Calculated properties

When CdSe2Te6Zn7 (space group #25) (under biaxial strain of -1.6% in the (010) plane) is calculated with GGA-PBEsol (remark: doubtful), the static relative permittivity is 11.

When Au3RhSc4 (space group #47) is calculated with r²SCAN, the d_NN(Sc–Rh) is 2.80 Å and the d_NN(Sc–Au) is 2.86 Å.

We ran r²SCAN+rVV10 on GeInNaS3 (space group #11) and found that its b-axis electron effective mass is 0.20 m₀, its electron effective mass at 10° from the c axis is 0.50 m₀ and its electron effective mass at 10° from the normal to the bc plane is 4.1 m₀.

When AgBa3O9Ta2 (space group #12) is calculated with r²SCAN, the density of states effective mass for electrons is 3.2 m₀, the electron effective density of states (Nc) at 300 K is 1.4e+20 per cm³, the gap to the next-higher conduction band in the same spin channel is 2.76 eV, the hole effective mass m_p* is 0.90 m₀, the valence band DOS mass is 2.7 m₀ and the valence-band effective DOS at 300 K is 1.1e+20 per cm³.

When Al3InP4(110) surface (space group #215) (top layer InAlP2, then P, from the bulk band edges) is calculated with r²SCAN, the surface electron affinity χ is 3.7 eV.

When a neutral S-on-Sn antisite (SSn) in FS2SnSr (space group #129) (cell size N_atoms = 40) is calculated with r²SCAN, the maximum host-atom displacement Δr_max is 0.216 Å.

We ran r²SCAN on Ba2GaPd2 (space group #71) and found that its L* is 76, its colour parameter a* is 0.00, its CIELAB b* (+ yellow, − blue) is 10 and its chroma C* is 10.

We ran GGA-PBEsol on As4CdMgSi2 (space group #82) (uniaxially strained by -2.4% along [110]) and found that its lowest optical-branch frequency at the BZ center (negative for an imaginary mode) is 53.45 cm^-1.

We ran r²SCAN on O8S2SrZn (space group #148) and found that its K/G is 1.77, its longitudinal wave speed c_L is 5.40 km s⁻¹, its transverse elastic wave velocity v_t is 3.07 km s⁻¹, its mean sound speed is 3.41 km s⁻¹, its Debye temperature is 447 K and its theoretical minimum κ_L is 1.2 W/(m·K).

We ran r²SCAN with HSE06 band edges on MgPd on GaSb(001) (remark: this method failed its lab check) and found that its Schottky barrier Φ_n is 0.27 eV and its Schottky barrier Φ_p is 0.26 eV.

We ran r²SCAN on CaNa2O12V4 (space group #125) and found that its √⟨u²⟩ per Cartesian component for Na at 298 K is 0.130 Å, its √⟨u²⟩ per Cartesian component for Ca at 298 K is 0.091 Å, its √⟨u²⟩ per Cartesian component for V at 298 K is 0.085 Å and its √⟨u²⟩ per Cartesian component for O at 298 K is 0.110 Å.

When N3Zr4 (space group #12) is calculated with r²SCAN, the incompressibility is 210 GPa.

When Fe2Mn3 (space group #213) is calculated with r²SCAN, the shortest Fe–Fe distance is 2.40 Å and the d_NN(Mn–Fe) is 2.62 Å.

When NbNi2P2 (space group #164) is calculated with r²SCAN, the absorptive part ε_2 of the interband dielectric function averaged from 800 to 2500 nm is 19.

When the Ba4Sb2O (001)/Cu2ZnSnS4 (001) heterointerface, lattice match 2 is calculated with r²SCAN+rVV10 with HSE06 band edges, the VBO (Ba4Sb2O relative to Cu2ZnSnS4) is 0.981 eV and the CBO (Ba4Sb2O relative to Cu2ZnSnS4) is 0.607 eV.

In experiments on unstrained KN3 (I4/mcm), the volume is 16.62 Å³/atom (diffraction). We ran GGA-PBEsol on tetragonal KN3 (space group #140) (uniaxially strained by -2% along [100]) and found that its volume is 16 Å³/atom.